Computed values

MgPt2Sc3 (space group P4/mmm) was studied in LDA, where its formation energy equals -0.87 eV per atom.
Within r2SCAN+rVV10 with HSE06 band edges, the cubic SiGe(110)/cubic AlP(110) heterointerface (remark: not checked against measurements) is found to have a valence offset (film less substrate) of 1.65 eV.
a HgAs2(10-1) slab (space group C2/m) (outermost layer a half-occupied layer of Hg, subsurface As) was studied in r2SCAN+rVV10, where its outer atoms move out from slab middle (Hg) equals -0.07 Å.
Within r2SCAN, Sn4Ga2Ba3 (space group C2/m) is found to have an interband ε2 (0.5 eV) of 15, an interband ε2 (0.75 eV) of 18, an interband ε2 (1 eV) of 24, an interband ε2 (1.25 eV) of 23, an interband ε2 (1.5 eV) of 21 and an interband ε2 (2 eV) of 22.
Within BEEF-vdW, Sn4NiMn (space group I422) (remark: doubtful: it includes the strain energy of another functional's geometry) is found to have an energy of mixing from NiSn2 and MnSn2 in the I4/mcm structure of 1.225 meV/atom.
Within r2SCAN, ZnTa2Zr (space group P4mm) is found to have a density of 11.83 g/cm³, an energy above competing phases of 11 meV/atom, a cohesive energy of 5.92 eV/atom and a states at Fermi level of 0.72 per eV per atom.
Sc6CS2 (space group P21/c) was studied in r2SCAN, where its elastic constant (C11) equals 139 GPa, its elastic constant (C12) equals 50.7 GPa, its elastic constant (C13) equals 36.5 GPa, its elastic constant (C22) equals 164 GPa, its elastic constant (C23) equals 60.2 GPa and its elastic constant (C33) equals 149 GPa.
Within PET-OMAD-S (machine-learned potential), AlMo3Zr3Ta (space group R3) is found to have a lowest optical phonon at the zone centre (negative if imaginary) of 108.7 cm⁻¹.
NiPaAs (space group P-6m2) was studied in r2SCAN, where its mean Bader basin volume (Pa) equals 20.7 Å³, its mean Bader basin volume (Ni) equals 14.4 Å³ and its mean Bader basin volume (As) equals 18.9 Å³.
Within PBEsol+D3, CsHgBrICl (space group P21/m) (remark: doubtful: it includes the strain energy of another functional's geometry) is found to have an energy of mixing from CsHgBrI2 and CsHgBrCl2 in the P21/m structure of -12.31 meV/atom.
Rh2TaSr (space group P4/mmm) was studied in r2SCAN, where its interband ε2 (3 eV) equals 13 and its interband ε2 (5 eV) equals 11.
In in place of Al or Ga at the interface of AlAs on GaAs(001) (0.78×10¹⁴ per cm²) was studied in r2SCAN, where its segregation energy (from the interior of GaAs) equals -0.05 eV, its segregation energy (from the interior of AlAs) equals 0.02 eV and its shift of the band offsets (AlAs less GaAs) equals 0.01 eV.
Within HSE12s, ordered Mg0.5Zn0.5O (space group I41/amd) (-1.6% uniaxial strain along [001]) is found to have a computed smallest direct gap of 5.338 eV. As measured, Mg0.5Zn0.5O (alloy, P63mc) has a band gap of 4.5 eV (film).
Ni8PtSi3 (space group P-1) (middle pair) was studied in GAM (remark: doubtful: it includes the strain energy of another functional's geometry), where its interaction energy of the pair (negative for attraction) equals -0.079 eV.
Zn6Au6Sr (space group Immm) was studied in r2SCAN, where its unscreened plasma energy of free electrons equals 5.75 eV, its least unscreened plasma energy over polarisations equals 5.17 eV, its lowest plasmon equals 11.33 eV, its plasmonic quality −ε1/ε2 at 633 nm equals 1.2, its sunlight absorbed by an opaque piece equals 23 % and its daylight through a 10 nm film equals 24 %.
Within PBEsol, TeOH2 (space group Pca21) (remark: doubtful: it includes the strain energy of another functional's geometry) is found to have a formation energy of -0.04 eV per atom.